First-principles data

Cr2AlC MAX phase (P63/mmc) / LAK / spin contribution to the Cr magnetic moment 1.89 μB / spin contribution to the C magnetic moment 0.00 μB
LiCrGe₂O₆ pyroxene / MS2 / spin contribution to the Cr magnetic moment 2.34 μB [experiment: ordered moment 2.33 μB (monoclinic pyroxene, low-temperature, powder, for Cr, neutron diffraction)]
YCrO₄ (yttrium chromate(V)) (I4₁/amd, tetragonal) / HSEsol / spin contribution to the Cr magnetic moment 0.75 μB
MgCr2O4 (Cmcm) / LDA / spin contribution to the Cr magnetic moment 2.10 μB [experiment: MgCr2O4 (phase not stated): ordered moment 2.63 μB (for Cr, 4.2 K)]
A15 Cr₃Ga / r²SCAN / spin contribution to the Cr magnetic moment 2.98 μB
Cr₂GaC (chromium gallium carbide) (P6₃/mmc, hexagonal) / PBE0 / spin contribution to the Cr magnetic moment 2.23 μB
spinel CdCr2Se4 (Fd-3m) / optB86b-vdW / spin contribution to the Cr magnetic moment 2.86 μB